DFT results

* Sr$_2$CdPBi (space group P2$_1$/m): DFT-PBEsol volume 31.8 Å³/atom
* Ni(C$_2$H$_8$N$_2$)(C$_2$O$_4$) (space group C2/m): r2SCAN+rVV10 volume 8.2 Å³/atom; vs experiment: volume 8.53 Å³/atom (293 K, diffraction)
* BaScGe (space group P4/nmm): r2SCAN+rVV10 volume 29.2 Å³/atom
* chalcopyrite ZnSiP$_2$ (space group I-42d): MACE-MPA-0 (machine-learned potential) volume 19.6 Å³/atom
* Sr$_2$CuGa$_7$ (space group P-4m2): DFT-r2SCAN volume 20.2 Å³/atom
* Al$_2$SeO$_6$ (space group P4$_2$/mnm): DFT-HSE06 volume 8.8 Å³/atom
* Cd$_3$ZnS$_4$ (space group P-43m), under 3 GPa: WC volume 22.2 Å³/atom
* Cu$_2$RuBr$_6$ (space group R-3): DFT (LDA) (remark: doubtful) volume 21.6 Å³/atom
* MoAgSi$_2$ (space group C2/m): DFT-r2SCAN volume 15.2 Å³/atom
* SrAuBi (space group P-6m2): r2SCAN+rVV10 volume 30.0 Å³/atom; vs experiment: SrAuBi (P63/mmc): volume 28.80 Å³/atom (diffraction)
* ScAgSn (space group F-43m): DFT-r2SCAN volume 22.7 Å³/atom; vs experiment: ScAgSn (P-62m): volume 20.94 Å³/atom (293 K, diffraction)
* Y$_4$H$_{11}$F (space group Cm): PET-MAD-S 1.6 (machine-learned potential) volume 9.9 Å³/atom
* Cs$_2$H$_2$SSe (space group P1): PET-OMAD-S (machine-learned potential) volume 30.8 Å³/atom
* CsTlAg2I4 (space group I222): r2SCAN+rVV10 volume 40.3 Å³/atom
* HfV$_2$O$_6$ (space group P4$_2$/mnm): r2SCAN+U volume 10.7 Å³/atom
* BaMg4Ag2Zn (space group R-3m): DFT-r2SCAN volume 24.5 Å³/atom